Calculated properties

Within DFT (r2SCAN), Sc4CoZn3 (space group P4/mmm, No. 123) is found to have an energy above hull of 3 meV/atom, a cohesive energy of 3.55 eV/atom, a states at Fermi level of 0.59 per eV per atom, an unenhanced Sommerfeld coefficient of 11.20 mJ/(mol K²) and a density of 5.08 g/cm³.
ordered Ba0.5Sr0.5Mg3 (space group Amm2, No. 38) was studied in DFT (r2SCAN), where its energy above hull equals 110 meV/atom, its cohesive energy equals 1.75 eV/atom, its states at Fermi level equals 0.71 per eV per atom, its unenhanced Sommerfeld coefficient equals 6.68 mJ/(mol K²) and its density equals 2.40 g/cm³.
Within r2SCAN+rVV10, YTe (space group P4/nmm, No. 129) is found to have an energy above hull of 24 meV/atom, a cohesive energy of 4.98 eV/atom, a states at Fermi level of 0.48 per eV per atom, an unenhanced Sommerfeld coefficient of 2.28 mJ/(mol K²), a density of 6.24 g/cm³ and a formation energy with spin-orbit coupling of -1.545 eV/atom.
Within DFT (r2SCAN), TiRhCuIn (space group F-43m, No. 216) is found to have an energy above hull of 53 meV/atom, a cohesive energy of 4.53 eV/atom, a states at Fermi level of 0.78 per eV per atom, an unenhanced Sommerfeld coefficient of 7.36 mJ/(mol K²) and a density of 8.91 g/cm³.
LaZrOSe2 (space group C2/m) was studied in DFT (r2SCAN), where its energy above hull equals 123 meV/atom, its cohesive energy equals 5.99 eV/atom, its states at Fermi level equals 0.06 per eV per atom, its unenhanced Sommerfeld coefficient equals 0.65 mJ/(mol K²) and its density equals 6.27 g/cm³.
Within DFT (r2SCAN), AgInGa6 (space group Pmm2, No. 25) is found to have an energy above hull of 106 meV/atom, a cohesive energy of 2.70 eV/atom, a states at Fermi level of 0.30 per eV per atom, an unenhanced Sommerfeld coefficient of 5.60 mJ/(mol K²) and a density of 6.98 g/cm³.
Within r2SCAN+rVV10, In2BiP (space group I-42d, No. 122) is found to have an energy above hull of 37 meV/atom, a cohesive energy of 3.01 eV/atom, a states at Fermi level of 0.002 per eV per atom, an unenhanced Sommerfeld coefficient of 0.020 mJ/(mol K²), a density of 6.29 g/cm³ and a formation energy with spin-orbit coupling of -0.148 eV/atom.
Within DFT (r2SCAN), SrPd3Zn9 (space group C2/m) is found to have an energy above hull of 56 meV/atom, a cohesive energy of 2.46 eV/atom, a states at Fermi level of 0.37 per eV per atom, an unenhanced Sommerfeld coefficient of 11.2 mJ/(mol K²) and a density of 7.87 g/cm³.
alpha-Np was studied in DFT (r2SCAN), where its energy above hull equals 0.0 meV/atom, its cohesive energy equals 4.36 eV/atom, its states at Fermi level equals 1.97 per eV per atom, its unenhanced Sommerfeld coefficient equals 4.65 mJ/(mol K²) and its density equals 21.66 g/cm³. In the lab, it shows a cohesive energy of 4.55 eV per atom (0 K), a Sommerfeld coefficient of 12.4 mJ/(mol K²) and a density of 20.45 g/cm³ (298 K).
Within DFT (r2SCAN), LaPd2Ga (space group Pnma, No. 62) is found to have an energy above hull of 0.0 meV/atom, a cohesive energy of 4.64 eV/atom, a states at Fermi level of 0.46 per eV per atom, an unenhanced Sommerfeld coefficient of 4.32 mJ/(mol K²) and a density of 8.81 g/cm³.
Within DFT (r2SCAN), Y2Ni3Al9 (space group Cmcm, No. 63) is found to have an energy above hull of 13 meV/atom, a cohesive energy of 4.48 eV/atom, a states at Fermi level of 0.48 per eV per atom, an unenhanced Sommerfeld coefficient of 15.8 mJ/(mol K²) and a density of 4.51 g/cm³.
Within DFT (r2SCAN), LaPd3Ga (space group Imma) is found to have an energy above hull of 83 meV/atom, a cohesive energy of 4.59 eV/atom, a states at Fermi level of 0.42 per eV per atom, an unenhanced Sommerfeld coefficient of 5.00 mJ/(mol K²) and a density of 8.74 g/cm³.
CsRb2TcBr8 (space group P2/m, No. 10) was studied in r2SCAN+rVV10, where its energy above hull equals 53 meV/atom, its cohesive energy equals 3.04 eV/atom, its states at Fermi level equals 0.001 per eV per atom, its unenhanced Sommerfeld coefficient equals 0.05 mJ/(mol K²) and its density equals 4.32 g/cm³.
Within DFT (r2SCAN), Ni5RhSe8 (space group F-43m) is found to have an energy above hull of 36 meV/atom, a cohesive energy of 3.85 eV/atom, a states at Fermi level of 0.43 per eV per atom, an unenhanced Sommerfeld coefficient of 14.1 mJ/(mol K²) and a density of 6.83 g/cm³.
Ni4PdCu4 (space group I4/mmm, No. 139) was studied in DFT (r2SCAN), where its energy above hull equals 78 meV/atom, its cohesive energy equals 4.22 eV/atom, its states at Fermi level equals 0.73 per eV per atom, its unenhanced Sommerfeld coefficient equals 15.48 mJ/(mol K²) and its density equals 9.60 g/cm³.
Sc7Pd3 (space group P6_3mc, No. 186) was studied in DFT (r2SCAN), where its energy above hull equals 65 meV/atom, its cohesive energy equals 4.58 eV/atom, its states at Fermi level equals 1.19 per eV per atom, its unenhanced Sommerfeld coefficient equals 28.1 mJ/(mol K²) and its density equals 4.87 g/cm³.
Within DFT (r2SCAN), Ba2Pd6GaBi (space group C2/m, No. 12) is found to have an energy above hull of 65 meV/atom, a cohesive energy of 3.97 eV/atom, a states at Fermi level of 0.46 per eV per atom, an unenhanced Sommerfeld coefficient of 10.7 mJ/(mol K²), a density of 8.40 g/cm³ and a formation energy with spin-orbit coupling of -0.581 eV/atom.
Within DFT (r2SCAN), Ca2Cu2Zn15 (space group R-3m, No. 166) is found to have an energy above hull of 35 meV/atom, a cohesive energy of 1.98 eV/atom, a states at Fermi level of 0.30 per eV per atom, an unenhanced Sommerfeld coefficient of 13.5 mJ/(mol K²) and a density of 6.70 g/cm³.
Ta4Nb5Ru (space group P4/mmm) was studied in DFT (r2SCAN), where its energy above hull equals 60 meV/atom, its cohesive energy equals 7.12 eV/atom, its states at Fermi level equals 1.02 per eV per atom, its unenhanced Sommerfeld coefficient equals 24.0 mJ/(mol K²), its density equals 12.21 g/cm³ and its formation energy with spin-orbit coupling equals -0.090 eV/atom.
Within DFT (r2SCAN), Ba2CuZn6Ga (space group R-3m, No. 166) is found to have an energy above hull of 48 meV/atom, a cohesive energy of 2.20 eV/atom, a states at Fermi level of 0.46 per eV per atom, an unenhanced Sommerfeld coefficient of 10.8 mJ/(mol K²) and a density of 6.17 g/cm³.
FeNbTe4 (space group Pmn2_1, No. 31) was studied in r2SCAN+rVV10, where its energy above hull equals 29 meV/atom, its cohesive energy equals 3.92 eV/atom, its states at Fermi level equals 0.31 per eV per atom, its unenhanced Sommerfeld coefficient equals 4.38 mJ/(mol K²), its density equals 7.13 g/cm³ and its formation energy with spin-orbit coupling equals -0.300 eV/atom.
CoNi2PtN (space group P4/mmm, No. 123) was studied in DFT (r2SCAN), where its energy above hull equals 53 meV/atom, its cohesive energy equals 4.93 eV/atom, its states at Fermi level equals 0.80 per eV per atom, its unenhanced Sommerfeld coefficient equals 9.45 mJ/(mol K²), its density equals 11.82 g/cm³ and its formation energy with spin-orbit coupling equals -0.024 eV/atom.
Cr2FeGeN (space group Pmm2, No. 25) was studied in DFT (r2SCAN), where its energy above hull equals 180 meV/atom, its cohesive energy equals 4.25 eV/atom, its states at Fermi level equals 0.51 per eV per atom, its unenhanced Sommerfeld coefficient equals 6.05 mJ/(mol K²) and its density equals 6.68 g/cm³.
Ba2AgPtO6 (space group I4/m, No. 87) was studied in DFT (r2SCAN), where its energy above hull equals 85 meV/atom, its cohesive energy equals 4.44 eV/atom, its states at Fermi level equals 0.47 per eV per atom, its unenhanced Sommerfeld coefficient equals 11.0 mJ/(mol K²), its density equals 7.71 g/cm³ and its formation energy with spin-orbit coupling equals -1.490 eV/atom.
La4Ni3Ir (space group Pmm2, No. 25) was studied in DFT (r2SCAN), where its energy above hull equals 22 meV/atom, its cohesive energy equals 5.01 eV/atom, its states at Fermi level equals 0.71 per eV per atom, its unenhanced Sommerfeld coefficient equals 13.36 mJ/(mol K²), its density equals 8.30 g/cm³ and its formation energy with spin-orbit coupling equals -0.398 eV/atom.
Ba2NiAu6Ge (space group R-3m, No. 166) was studied in DFT (r2SCAN), where its energy above hull equals 91 meV/atom, its cohesive energy equals 3.80 eV/atom, its states at Fermi level equals 0.38 per eV per atom, its unenhanced Sommerfeld coefficient equals 9.0 mJ/(mol K²), its density equals 11.07 g/cm³ and its formation energy with spin-orbit coupling equals -0.480 eV/atom.
SrNi (space group Cmcm, No. 63) was studied in DFT (r2SCAN), where its energy above hull equals 80 meV/atom, its cohesive energy equals 3.18 eV/atom, its states at Fermi level equals 0.55 per eV per atom, its unenhanced Sommerfeld coefficient equals 2.62 mJ/(mol K²) and its density equals 4.71 g/cm³.
Within DFT (r2SCAN), Y8RuAu2 (space group C2/m) is found to have an energy above hull of 43 meV/atom, a cohesive energy of 4.64 eV/atom, a states at Fermi level of 0.64 per eV per atom, an unenhanced Sommerfeld coefficient of 16.6 mJ/(mol K²), a density of 6.84 g/cm³ and a formation energy with spin-orbit coupling of -0.468 eV/atom.
Within DFT (r2SCAN), PdCuAuGa (space group Pmmm, No. 47) is found to have an energy above hull of 69 meV/atom, a cohesive energy of 3.85 eV/atom, a states at Fermi level of 0.43 per eV per atom, an unenhanced Sommerfeld coefficient of 4.04 mJ/(mol K²), a density of 12.45 g/cm³ and a formation energy with spin-orbit coupling of -0.295 eV/atom.
ScRuSi (space group P-62m) was studied in DFT (r2SCAN), where its energy above hull equals 0.0 meV/atom, its cohesive energy equals 5.97 eV/atom, its states at Fermi level equals 0.21 per eV per atom, its unenhanced Sommerfeld coefficient equals 1.50 mJ/(mol K²) and its density equals 6.28 g/cm³. Experiment gives ScRuSi (Pnma) a Sommerfeld coefficient of 12.09 mJ/(mol K²) (from 1.8 to 6 K, from the heat capacity, on a polycrystal).
Y6InSi2Te3 (space group C2/m, No. 12) was studied in r2SCAN+rVV10, where its energy above hull equals 85 meV/atom, its cohesive energy equals 5.02 eV/atom, its states at Fermi level equals 0.33 per eV per atom, its unenhanced Sommerfeld coefficient equals 9.2 mJ/(mol K²), its density equals 5.38 g/cm³ and its formation energy with spin-orbit coupling equals -1.195 eV/atom.
Within DFT (r2SCAN), Co7P4 (space group P-6m2, No. 187) is found to have an energy above hull of 69 meV/atom, a cohesive energy of 4.63 eV/atom, a states at Fermi level of 0.37 per eV per atom, an unenhanced Sommerfeld coefficient of 9.6 mJ/(mol K²) and a density of 7.46 g/cm³.